Calculated properties

Within TM, a slab model of the (11-20) surface of La₂PdCuO₆ (lanthanum palladium copper oxide) (with a thickness of about 8 Å) is found to have a net magnetization of 0.03 μ_B/atom.
MgHF₃ [P2₁/m, #11] was studied in DFT-HSE06, where its calculated lowest direct bandgap equals 9.57 eV and its calculated band gap in the presence of spin-orbit coupling equals 9.57 eV.
Hf2VNi9 [P4/mmm] was studied in DFT-r2SCAN, where its nearest-neighbour spacing d(Ni–Ni) equals 2.50 Å, its closest V–Ni contact distance equals 2.50 Å and its closest Hf–Ni contact distance equals 2.58 Å.
LaPt₃B (lanthanum platinum boride) [Imma, #74] was studied in DFT-r2SCAN, where its (ρλ)_max (worst transport axis) equals 30.3 ×10⁻¹⁶ Ω m².
La₄Y₃ScTe₈ (lanthanum yttrium scandium telluride) [R-3m, #166] was studied in r2SCAN+rVV10, where its G equals 25.1 GPa, its modulus of elasticity equals 66.5 GPa, its Poisson ratio equals 0.33, its volumetric mass density equals 6.37 g/cm³, its bulk modulus equals 64.1 GPa and its AU equals 6.7.
Within HLE17, a Ru atom occupying a Mo lattice site (Ru_{Mo}) in scheelite-type BaMoO₄ (1 of 8 replaced) (remark: doubtful) is found to have a calculated maximum bandgap in the neighbourhood of the Fermi energy of 1.336 eV. When BaMoO4 (I41/a) is measured, the optical gap is 4.43 eV (at an unstated temperature, by optical absorption, on a single crystal).
CsNH₂SO₃ [Pnma, #62] was studied in DFT-r2SCAN, where its electron effective mass equals 0.53 m0.
NiHfF7 [P21] (start: r²SCAN) was studied in spin-polarised G0W0@r2SCAN, where its energy separation from the CBM up to the lowest empty d state in one-shot GW on r2SCAN equals 0.00 eV.